Computed values

[r2SCAN] tetragonal Tl₂Ba₂CuO₆: bulk modulus = 83 GPa
[r2SCAN+rVV10] Y₃GeTe₂ (Immm): bulk modulus = 67 GPa
[r2SCAN] Ag2P3 (C2/m): bulk modulus = 75 GPa
[r2SCAN] GdHg (Pm-3m): bulk modulus = 68 GPa
[r2SCAN+rVV10] Sr₂Ca₂Bi₂S (I4/mmm): bulk modulus = 39 GPa
[r2SCAN] FeN (F4̄3m): bulk modulus = 168 GPa [observed: FeN (P63/mmc): bulk modulus = 185 GPa (single crystal, single-crystal synchrotron XRD in a diamond anvil cell)]
[MACE-MPA-0 (machine-learned potential)] Mg₂Ta₂O₇ (C2/m): bulk modulus = 104 GPa
[r2SCAN] TaRh₅ (Cmmm): bulk modulus = 277 GPa
[r2SCAN] Zr3ZnS (Cmcm): bulk modulus = 121 GPa
[r2SCAN] WFeB (Pnma): bulk modulus = 286 GPa
[r2SCAN] Y₃V₄O₁₂ (P2₁): bulk modulus = 182 GPa
[r2SCAN+rVV10] KAt (Fm-3m): bulk modulus = 13 GPa